When FeSb$_{2}$F$_{8}$ in P$\bar{1}$, #2 is calculated with r2SCAN+U+rVV10, the heat capacity C$_{v}$ at 50 K is 62 J/(mol K), the heat capacity C$_{v}$ at 100 K is 133 J/(mol K), the heat capacity C$_{v}$ at 200 K is 209 J/(mol K), the heat capacity C$_{v}$ at 298 K is 239 J/(mol K), the heat capacity C$_{v}$ at 600 K is 264 J/(mol K) and the heat capacity C$_{v}$ at 1000 K is 271 J/(mol K).
When a-ZnO-SiO$_{2}$-Ga$_{2}$O$_{3}$ (23.4 mol% SiO$_{2}$ and 6.4 mol% Ga$_{2}$O$_{3}$, balance ZnO) is calculated with r2SCAN+rVV10 (remark: a learned potential made the glass), the vibrational entropy at 300 K is 2.45 k_B per atom and the zero-point vibrational energy is 72.6 meV per atom.
We ran r2SCAN+rVV10 on aluminum monoselenide (AlSe) in C2/m, #12 and found that its entropy of lattice vibrations at 50 K is 7.4 J/(mol K), its entropy of lattice vibrations at 100 K is 20.8 J/(mol K), its entropy of lattice vibrations at 200 K is 43.8 J/(mol K), its entropy of lattice vibrations at 298 K is 60.8 J/(mol K), its entropy of lattice vibrations at 600 K is 93.6 J/(mol K) and its entropy of lattice vibrations at 1000 K is 118.6 J/(mol K).
We ran DFT (r2SCAN) on cesium 5-azidotetrazolate (CsCN7) in P2$_{1}$2$_{1}$2$_{1}$, #19 and found that its entropy of lattice vibrations at 50 K is 41.4 J/(mol K), its entropy of lattice vibrations at 100 K is 89.1 J/(mol K), its entropy of lattice vibrations at 200 K is 153.9 J/(mol K), its entropy of lattice vibrations at 298 K is 200.7 J/(mol K), its entropy of lattice vibrations at 600 K is 306.0 J/(mol K) and its entropy of lattice vibrations at 1000 K is 403.2 J/(mol K).
We ran r2SCAN+U on Ni2FeSnO6 in #146 and found that its distance to the convex hull is 70 meV per atom, its electronic density of states at the Fermi level N(E$_{F}$) is 0.19 per eV per atom, its bare linear specific-heat coefficient γ$_{b}$ is 4.4 mJ/(mol K²), its ρ is 6.23 g/cc and its formation enthalpy with spin-orbit coupling is -1.452 eV per atom.
We ran DFT (r2SCAN) on Sc$_{3}$Ru$_{2}$Pt in P4/mmm, #123 and found that its distance to the convex hull is 10 meV per atom, its cohesive energy is 5.95 eV per atom, its electronic density of states at the Fermi level N(E$_{F}$) is 0.39 per eV per atom, its bare linear specific-heat coefficient γ$_{b}$ is 5.52 mJ/(mol K²), its ρ is 8.84 g/cc and its formation enthalpy with spin-orbit coupling is -0.879 eV per atom.
We ran PET-OMAD-S (machine-learned potential) on MgCd$_{3}$S$_{4}$ in P$\bar{4}$3m, #215 and found that its minimum optical phonon frequency ω$_{min}$ at the Γ point (imaginary modes negative) is 51.50 1/cm, its orientation-averaged linear thermal expansion coefficient α$_{L}$(300 K) is 3.671 10⁻⁶/K, its thermodynamic Grüneisen parameter γ$_{th}$ at 300 K is 0.413, its heat capacity at constant pressure (300 K) is 183.28 J/(mol K) and its third-law entropy at 298.15 K is 271.12 J/(mol K).
When MgVO$_{3}$ in Cmcm, #63 is calculated with harmonic phonons (r2SCAN+U, with PBEsol+U's Born charges), the high-to-low edge ratio of the lowest vibrational band gap in r2SCAN with a Hubbard U correction (1 if no gap exists) is 1.32, the r2SCAN+U ZPE is 77.2 meV per atom, the r2SCAN+U vibrational entropy S$_{vib}$ at 298 K is 82.5 J/(mol K) and the r2SCAN+U harmonic constant-volume heat capacity at 298 K is 89.0 J/(mol K).
When Ta$_{4}$Cr$_{9}$ in R$\bar{3}$m, #166 is calculated with DFT (r2SCAN), the distance to the convex hull is 152 meV per atom, the cohesive energy is 4.71 eV per atom, the electronic density of states at the Fermi level N(E$_{F}$) is 0.65 per eV per atom, the bare linear specific-heat coefficient γ$_{b}$ is 20.0 mJ/(mol K²), the ρ is 11.13 g/cc and the formation enthalpy with spin-orbit coupling is 0.145 eV per atom.
When a-Ag$_{16}$S$_{58}$Si$_{26}$ is calculated with r2SCAN+rVV10 (remark: a learned potential made the glass), the vibrational entropy at 300 K is 3.60 k_B per atom and the zero-point vibrational energy is 47.8 meV per atom.
We ran DFT (r2SCAN) on Ca$_{2}$MnPd$_{9}$ in P4/mmm, #123 and found that its distance to the convex hull is 44 meV per atom, its cohesive energy is 4.15 eV per atom, its electronic density of states at the Fermi level N(E$_{F}$) is 0.74 per eV per atom, its bare linear specific-heat coefficient γ$_{b}$ is 20.8 mJ/(mol K²) and its ρ is 9.25 g/cc.
When Cs$_{2}$Co$_{3}$RhF$_{12}$ in C2/m, #12 is calculated with r2SCAN+U, the distance to the convex hull is 7 meV per atom, the electronic density of states at the Fermi level N(E$_{F}$) is 0.45 per eV per atom, the bare linear specific-heat coefficient γ$_{b}$ is 19.3 mJ/(mol K²) and the ρ is 4.56 g/cc.
When C$_{7}$H$_{6}$CuN$_{4}$ in Cmcm, #63 is calculated with r2SCAN+rVV10, the entropy of lattice vibrations at 50 K is 18 J/(mol K), the entropy of lattice vibrations at 100 K is 50 J/(mol K), the entropy of lattice vibrations at 200 K is 113 J/(mol K), the entropy of lattice vibrations at 298 K is 171 J/(mol K), the entropy of lattice vibrations at 600 K is 329 J/(mol K) and the entropy of lattice vibrations at 1000 K is 495 J/(mol K).
We ran PET-MAD, harmonic, on a structure that the potential relaxed and DFT didn't on Sn$_{4}$As$_{2}$Se in R$\bar{3}$m, #166 and found that its MLIP ratio of the top to the bottom of the first phonon gap (1 if gapless) is 1, its zero-point energy from a machine-learned potential is 17.7 meV per atom and its MLIP vibrational entropy S$_{vib}$ at 298 K is 326.2 J/(mol K).
When HoRh$_{3}$Si$_{2}$ in P6/mmm, #191 is calculated with DFT (r2SCAN), the distance to the convex hull is 54 meV per atom, the electronic density of states at the Fermi level N(E$_{F}$) is 0.24 per eV per atom, the bare linear specific-heat coefficient γ$_{b}$ is 3.42 mJ/(mol K²) and the ρ is 9.31 g/cc.
We ran DFT (r2SCAN) on CaTiIr$_{2}$Ge in I$\bar{4}$m2, #119 and found that its distance to the convex hull is 85 meV per atom, its cohesive energy is 5.73 eV per atom, its electronic density of states at the Fermi level N(E$_{F}$) is 0.65 per eV per atom, its bare linear specific-heat coefficient γ$_{b}$ is 7.65 mJ/(mol K²), its ρ is 9.79 g/cc and its formation enthalpy with spin-orbit coupling is -0.743 eV per atom.
When a-As$_{29}$Ge$_{28}$Se$_{43}$ is calculated with r2SCAN+rVV10 (remark: a learned potential made the glass), the vibrational entropy at 300 K is 4.67 k_B per atom and the zero-point vibrational energy is 28.4 meV per atom.
When Ti$_{3}$NiGa$_{2}$N in Fd$\bar{3}$m, #227 is calculated with DFT (r2SCAN), the distance to the convex hull is 0.0 meV per atom, the cohesive energy is 5.21 eV per atom, the electronic density of states at the Fermi level N(E$_{F}$) is 0.34 per eV per atom, the bare linear specific-heat coefficient γ$_{b}$ is 5.53 mJ/(mol K²) and the ρ is 6.61 g/cc.
We ran PBEsol+DMFT on ScRh4In3 in R-3m (+4.5% shear strain between [1-100] and [0001]) and found that its γ$_{el}$ is 11.184 mJ/(mol K²).
When Pr$_{2}$Cu$_{2}$Cd in C2/m, #12 is calculated with DFT (r2SCAN), the distance to the convex hull is 3 meV per atom, the electronic density of states at the Fermi level N(E$_{F}$) is 0.80 per eV per atom, the bare linear specific-heat coefficient γ$_{b}$ is 9.45 mJ/(mol K²) and the ρ is 7.39 g/cc.
We ran PBEsol+DMFT on PdPtH6 in R-3 and found that its γ$_{el}$ is 2.392 mJ/(mol K²).
We ran r2SCAN, harmonic on hafnium nitride (HfN) in P6$_{3}$/mmc, #194 and found that its r²SCAN-calculated S$_{vib}$ at 298 K is 42.0 J/(mol K), its highest Γ-point phonon frequency without LO-TO splitting (r2SCAN) is 585 1/cm, its largest-magnitude imaginary frequency in the r2SCAN phonon spectrum (shown as negative, 0 if none) is 0 1/cm, its lowest Γ-point optical phonon frequency (r2SCAN, negative if imaginary) is 81 1/cm, its r2SCAN phonon frequency averaged over all modes is 339 1/cm and its r2SCAN zero-point vibrational energy is 63.1 meV per atom. As measured, HfN (Fm-3m) has a standard entropy of 45 J/(mol K) (298 K).
When Ta$_{3}$W in R$\bar{3}$m, #166 is calculated with DFT (r2SCAN), the distance to the convex hull is 36 meV per atom, the cohesive energy is 7.99 eV per atom, the electronic density of states at the Fermi level N(E$_{F}$) is 0.99 per eV per atom, the bare linear specific-heat coefficient γ$_{b}$ is 9.32 mJ/(mol K²), the ρ is 17.35 g/cc and the formation enthalpy with spin-orbit coupling is -0.026 eV per atom.
We ran r2SCAN+rVV10 on niobium disulfide (NbS2) in R$\bar{3}$m, #166 and found that its distance to the convex hull is 72 meV per atom, its cohesive energy is 5.46 eV per atom, its electronic density of states at the Fermi level N(E$_{F}$) is 0.63 per eV per atom, its bare linear specific-heat coefficient γ$_{b}$ is 4.44 mJ/(mol K²) and its ρ is 4.08 g/cc. Experiment gives NbS2 (P63/mmc) a Sommerfeld coefficient of 18.39 mJ/(mol K²) (below 10 K, from the heat capacity, on a polycrystal). Experiment gives NbS2 (phase not stated) a cohesive energy of 5.68 eV per atom. Experiment gives NbS2 (rhombohedral, R3m) a density of 4.4 g/cm³ (298 K).